aluminum monoxycarbide (Al2CO) (R-3m, No. 166), negative charge carriers (e⁻) by HSE06 + spin-orbit coupling -> highest power factor over relaxation time (300 K) 2.4 ×10¹⁰ W/(m K² s), highest power factor over relaxation time (600 K) 6.7 ×10¹⁰ W/(m K² s), highest power factor over relaxation time (900 K) 12 ×10¹⁰ W/(m K² s)
ScCuSi (P6_3/mmc, No. 194), +1.6% biaxial strain in the (0001) plane, other dimensions held by r²SCAN -> mean distance to the nearest neighbour 2.548 Å, shortest distance from Sc to its first shell of neighbours 2.908 Å, longest distance from Sc to its first shell of neighbours 2.908 Å
Tb2MgPd2 (P4/mbm, No. 127) by r²SCAN (remark: metallic, and in good metals electrons carry most of the heat) -> bulk over shear modulus 3.00, longitudinal sound speed 3.77 km/s, transverse sound speed 1.81 km/s, mean sound speed 2.03 km/s, Debye temperature 215 K, minimum lattice thermal conductivity 0.52 W/(m K)
AuAl (P4/nmm, No. 129) by LDA (VWN) -> density of states within about 0.4 eV of the Fermi level 0.278 states/eV per atom
Sr3Fe2O5 (Cmmm, No. 65) by HSE -> sizes of the largest moments within atomic spheres (Fe) 3.41 μB [experiment: Sr3Fe2O5 (Immm): ordered moment 2.76 μB (for Fe, 1.4 K, neutron powder diffraction)]
K3GdSb2O6 (P-3m1, No. 164) by HSE -> calculated band gap 3.78 eV
YTiNi2 (P4/mmm, No. 123) by r²SCAN -> width of hyperbolic range 0.00 eV, mean interband ε2 from 800 to 2500 nm 29
Ti10CoSb5 (I422, No. 97) by r²SCAN -> net moment 0.00 μB per atom
ScAu5 (C2/m, No. 12), (010) surface plane, 6.1 Å film by r²SCAN (remark: doubtful: it includes the strain energy of another functional's geometry) -> surface energy 1.16 J/m²
FeNiB (Pnma, No. 62) by r²SCAN -> resistivity times mean free path along worst axis 26.1 ×10⁻¹⁶ Ω m², spin polarisation of current 74 %
Zr5Nb2 (I4/mmm, No. 139) by r²SCAN -> absorption of a small sphere in water (400 to 700 nm) 16 μm²/μm³, absorption of a small sphere in water (700 to 1350 nm) 4.2 μm²/μm³
Cu2O(111)/Sb2TeSe2(0001) stack by r2SCAN+rVV10 -> work of separation 0.70 J/m², shortest distance across 2.50 Å
ZnAl4GeN6 (Cm), neutral Al vacancy (site 1 of 2), 36-atom cell, from the pure elements by GGA-PBEsol -> defect formation energy 9.04 eV
Y2MnCrO6 (P2_1/c, No. 14), (010) surface plane, terminated by 2 O over Y, pattern: 2 of 2 that end so, from the bulk band edges by r2SCAN+U -> surface ionization energy 5.19 eV
NiPdPtAu (P4mm) by r²SCAN -> quadrupole coupling size (Pd) 3.64 MHz, highest NQR line (Pd) 1.09 MHz
a-Si-O-N (N/(N+O) = 0.64) by r2SCAN+rVV10 (remark: a learned potential made the glass) -> harmonic heat capacity (100 K) 0.177 J/(g K), harmonic heat capacity (150 K) 0.328 J/(g K), harmonic heat capacity (200 K) 0.468 J/(g K), harmonic heat capacity (250 K) 0.592 J/(g K), harmonic heat capacity (300 K) 0.696 J/(g K), harmonic heat capacity (400 K) 0.854 J/(g K)
Ca2MoN3 (P-1, No. 2), at 600 K by r²SCAN -> lattice thermal conductivity within one 100 nm grain (a) 1.5 W/(m K), lattice thermal conductivity within one 100 nm grain (b) 1.9 W/(m K), lattice thermal conductivity within one 100 nm grain (c) 1.9 W/(m K)
K2NaAg3(CN)6 (P-31m) by r²SCAN -> field gradient Vzz (K) 0.26 ×10²¹ V/m², field gradient's asymmetry (K) 0.00, quadrupole coupling size (K) 0.385 MHz, highest NQR line (K) 0.193 MHz, field gradient Vzz (Na) 0.00 ×10²¹ V/m², field gradient Vzz (Ag) -33.6 ×10²¹ V/m²
SrBi6O4(PO4)4 (P-1, No. 2), Bi_Sr by r2SCAN with HSE06 band edges -> zero phonon line (hole capture at charge 0) 3.79 eV, relaxation energy (hole capture at charge 0) 1.44 eV, mean phonon energy (hole capture at charge 0) 40 meV, lower bound on the Huang Rhys factor (hole capture at charge 0) 35.8, classical barrier to nonradiative capture (hole capture at charge 0) 0.95 eV, emission peak if radiative (hole capture at charge 0) 2.34 eV
Ba2CeFeO6 (Fm-3m, No. 225) by HSE -> sizes of the largest moments within atomic spheres (Fe) 3.67 μB
BaGa2Te4 (I422, No. 97) by an optimally tuned hybrid with spin-orbit coupling -> calculated band gap 1.19 eV
MgCoCr4O8 (I-4m2, No. 119) by r2SCAN+U -> rms displacement along one axis at 298 K (Mg) 0.069 Å, rms displacement along one axis at 298 K (Co) 0.067 Å, rms displacement along one axis at 298 K (Cr) 0.057 Å, rms displacement along one axis at 298 K (O) 0.067 Å
Pd3PtCu2 (Cmmm, No. 65) by r²SCAN -> permittivity at 633 nm (ε1) -16, permittivity at 633 nm (ε2) 19
Zn2Si2SbAs3 (C2, No. 5), P_Si by r2SCAN with HSE06 band edges -> unpaired electrons (charge +1) 0.00, unpaired electrons (charge 0) 1, unpaired electrons (charge -1) 0.00